Bromine (Br)'s first ionization energy is 11.81 eV. Krypton (Kr) has a first ionization energy of 14.00 eV. For rubidium (Rb), the first ionization energy is 4.18 eV. Strontium (Sr) has a first ionization energy of 5.69 eV. The first ionization energy of yttrium (Y) is 6.22 eV. The element zirconium (Zr) has a first ionization energy of 6.63 eV.